monoclinic Ca3Mo2O7 (Cc) | r²SCAN+U | Ca-projected ⟨ω_ph⟩ 216 cm⁻¹ | Mo-projected ⟨ω_ph⟩ 247 cm⁻¹ | O-projected ⟨ω_ph⟩ 407 cm⁻¹
hexagonal Ba5Nb3O3F20 (P6_3/m) | r²SCAN | Ba-projected ⟨ω_ph⟩ 97 cm⁻¹ | Nb-projected ⟨ω_ph⟩ 276 cm⁻¹ | O-projected ⟨ω_ph⟩ 434 cm⁻¹ | F-projected ⟨ω_ph⟩ 279 cm⁻¹
monoclinic IrPTe (P2_1/c) | r²SCAN | Ir-projected ⟨ω_ph⟩ 151 cm⁻¹ | P-projected ⟨ω_ph⟩ 354 cm⁻¹ | Te-projected ⟨ω_ph⟩ 163 cm⁻¹
half-Heusler YPdBi | r²SCAN | Y-projected ⟨ω_ph⟩ 142 cm⁻¹ | Pd-projected ⟨ω_ph⟩ 114 cm⁻¹ | Bi-projected ⟨ω_ph⟩ 94 cm⁻¹
skutterudite IrAs3 | r²SCAN | Ir-projected ⟨ω_ph⟩ 159 cm⁻¹ | As-projected ⟨ω_ph⟩ 214 cm⁻¹
tetragonal AgInGeSe4 (I-4) | r²SCAN+rVV10 | Ag-projected ⟨ω_ph⟩ 76 cm⁻¹ | In-projected ⟨ω_ph⟩ 121 cm⁻¹ | Ge-projected ⟨ω_ph⟩ 201 cm⁻¹ | Se-projected ⟨ω_ph⟩ 147 cm⁻¹
monoclinic Ca2ZnMoO6 (P2_1/c) | r²SCAN | Ca-projected ⟨ω_ph⟩ 208 cm⁻¹ | Zn-projected ⟨ω_ph⟩ 167 cm⁻¹ | Mo-projected ⟨ω_ph⟩ 265 cm⁻¹ | O-projected ⟨ω_ph⟩ 414 cm⁻¹
orthorhombic Sr2HfS4 (Pbam) | r²SCAN+rVV10 | Sr-projected ⟨ω_ph⟩ 125 cm⁻¹ | Hf-projected ⟨ω_ph⟩ 101 cm⁻¹ | S-projected ⟨ω_ph⟩ 234 cm⁻¹
rhombohedral MgMnF6 (R-3) | r²SCAN+U | Mg-projected ⟨ω_ph⟩ 326 cm⁻¹ | Mn-projected ⟨ω_ph⟩ 394 cm⁻¹ | F-projected ⟨ω_ph⟩ 333 cm⁻¹
Sc3C4 (P4/mnc) | r²SCAN | Sc-projected ⟨ω_ph⟩ 249 cm⁻¹ | C-projected ⟨ω_ph⟩ 587 cm⁻¹
Mn(SeO4)2 (C2/m) | r²SCAN+rVV10 | Mn-projected ⟨ω_ph⟩ 319 cm⁻¹ | Se-projected ⟨ω_ph⟩ 312 cm⁻¹ | O-projected ⟨ω_ph⟩ 453 cm⁻¹
double perovskite Sr2CoTeO6 | r²SCAN+U | Sr-projected ⟨ω_ph⟩ 133 cm⁻¹ | Co-projected ⟨ω_ph⟩ 203 cm⁻¹ | Te-projected ⟨ω_ph⟩ 266 cm⁻¹ | O-projected ⟨ω_ph⟩ 409 cm⁻¹
BaMn2Bi2 (I4/mmm) | r²SCAN+rVV10 | mean phonon frequency 102 cm⁻¹ | Debye temperature θ_D from the average phonon frequency 196 K | maximum phonon gap 36 cm⁻¹ | zero-point energy 19.0 meV/atom | specific heat capacity at constant volume c_V (T = 298 K) 0.183 J/g·K; vs measured: Debye temperature = 165 K (ThCr2Si2-type tetragonal, single crystal, calorimetric, relaxation calorimetry)
MgCr5Se8 (F-43m) | r²SCAN | Mg-projected ⟨ω_ph⟩ 252 cm⁻¹ | Cr-projected ⟨ω_ph⟩ 205 cm⁻¹ | Se-projected ⟨ω_ph⟩ 147 cm⁻¹
cubic PtIn8O8 (Fm-3m) | r²SCAN | Pt-projected ⟨ω_ph⟩ 139 cm⁻¹ | In-projected ⟨ω_ph⟩ 152 cm⁻¹ | O-projected ⟨ω_ph⟩ 410 cm⁻¹
1T-PtSe2 | r²SCAN+rVV10 | mean phonon frequency 166 cm⁻¹ | Debye temperature θ_D from the average phonon frequency 319 K | maximum phonon gap 0 cm⁻¹ | zero-point energy 30.9 meV/atom | specific heat capacity at constant volume c_V (T = 298 K) 0.200 J/g·K